Within r2SCAN, CuSeF6 (#2) is found to have a dE_g/dP of 64.4 meV/GPa, a calculated bandgap volume deformation potential αV of -1.36 eV, a calculated direct band gap deformation potential ∂Eg,dir/∂ln V of -1.01 eV, a logarithmic volume derivative of the magnetic moment of -0.21 and a K of 21.1 GPa.
Ba3(BO3)(PO4) (P63mc) was studied in r2SCAN, where its dE_g/dP equals 25.0 meV/GPa, its calculated bandgap volume deformation potential αV equals -1.73 eV, its calculated direct band gap deformation potential ∂Eg,dir/∂ln V equals -1.73 eV and its K equals 69.4 GPa.
BiCu2O2(AsO4) (#62) was studied in r2SCAN, where its dE_g/dP equals 9.1 meV/GPa, its calculated bandgap volume deformation potential αV equals -0.66 eV, its calculated direct band gap deformation potential ∂Eg,dir/∂ln V equals -0.64 eV, its logarithmic volume derivative of the magnetic moment equals -0.04 and its K equals 72.8 GPa.
Within r2SCAN, BaAl2P2 (#14) is found to have a dE_g/dP of 16.1 meV/GPa, a calculated bandgap volume deformation potential αV of -0.78 eV, a calculated direct band gap deformation potential ∂Eg,dir/∂ln V of -0.90 eV and a K of 48.6 GPa.
PbZrS3 (#62) was studied in r2SCAN, where its dE_g/dP equals -97.2 meV/GPa, its calculated bandgap volume deformation potential αV equals 2.88 eV, its calculated direct band gap deformation potential ∂Eg,dir/∂ln V equals 2.82 eV and its K equals 29.6 GPa.
Within r²SCAN+rVV10, Na2AuBi (#63) is found to have a dE_g/dP of -112 meV/GPa, a calculated bandgap volume deformation potential αV of 3.13 eV, a calculated direct band gap deformation potential ∂Eg,dir/∂ln V of -0.16 eV and a K of 27.9 GPa.
Within r²SCAN+U, norbergite-type Fe3BO6 is found to have a dE_g/dP of -3.5 meV/GPa, a calculated bandgap volume deformation potential αV of 0.69 eV, a calculated direct band gap deformation potential ∂Eg,dir/∂ln V of 0.69 eV, a logarithmic volume derivative of the magnetic moment of 0.09 and a K of 197 GPa.
Within r2SCAN, Na5Pr4Ge4O16F (#82) (remark: 4f levels left out) is found to have a dE_g/dP of 55.3 meV/GPa, a calculated bandgap volume deformation potential αV of -4.90 eV, a calculated direct band gap deformation potential ∂Eg,dir/∂ln V of -4.90 eV and a K of 88.6 GPa.
K3EuV2O8 (#11) was studied in r2SCAN, where its dE_g/dP equals 6.9 meV/GPa, its calculated bandgap volume deformation potential αV equals -0.32 eV, its calculated direct band gap deformation potential ∂Eg,dir/∂ln V equals -0.40 eV, its logarithmic volume derivative of the magnetic moment equals 0.09 and its K equals 46.2 GPa.
Zn2SnO4 (P4122) was studied in r2SCAN, where its dE_g/dP equals 25.4 meV/GPa, its calculated bandgap volume deformation potential αV equals -4.18 eV, its calculated direct band gap deformation potential ∂Eg,dir/∂ln V equals -4.21 eV and its K equals 165 GPa. When Zn2SnO4 (inverse cubic spinel, Fd-3m) is measured, the bulk modulus is 150 GPa (300 K, high-pressure synchrotron powder XRD).
Within r²SCAN+rVV10, C20H10F2N2O2 (#2) is found to have a dE_g/dP of -38.7 meV/GPa, a calculated bandgap volume deformation potential αV of 0.49 eV, a calculated direct band gap deformation potential ∂Eg,dir/∂ln V of 0.46 eV and a K of 12.5 GPa.
zircon-type holmium orthovanadate was studied in r2SCAN (remark: 4f levels left out), where its dE_g/dP equals 7.3 meV/GPa, its calculated bandgap volume deformation potential αV equals -1.07 eV, its calculated direct band gap deformation potential ∂Eg,dir/∂ln V equals -1.07 eV and its K equals 146 GPa. Experiment gives it a bulk modulus of 143 GPa (powder, high-pressure X-ray diffraction in argon).
Within r²SCAN+rVV10, C4H12AlF5N10 (#43) is found to have a dE_g/dP of -26.8 meV/GPa, a calculated bandgap volume deformation potential αV of 0.93 eV, a calculated direct band gap deformation potential ∂Eg,dir/∂ln V of -0.36 eV and a K of 34.7 GPa.
CuPd2F6 (#136) was studied in r2SCAN, where its dE_g/dP equals -8.0 meV/GPa, its calculated bandgap volume deformation potential αV equals 0.88 eV, its calculated direct band gap deformation potential ∂Eg,dir/∂ln V equals 0.55 eV, its logarithmic volume derivative of the magnetic moment equals 0.12 and its K equals 111 GPa.
C8H22I4N2Pb (#14) was studied in r²SCAN+rVV10, where its dE_g/dP equals -46.1 meV/GPa, its calculated bandgap volume deformation potential αV equals 0.55 eV, its calculated direct band gap deformation potential ∂Eg,dir/∂ln V equals 0.55 eV and its K equals 12.0 GPa.
KFe(HPO3)2 (#186) was studied in r²SCAN+U, where its dE_g/dP equals 33.9 meV/GPa, its calculated bandgap volume deformation potential αV equals -1.44 eV, its calculated direct band gap deformation potential ∂Eg,dir/∂ln V equals -1.44 eV, its logarithmic volume derivative of the magnetic moment equals 0.00 and its K equals 42.4 GPa.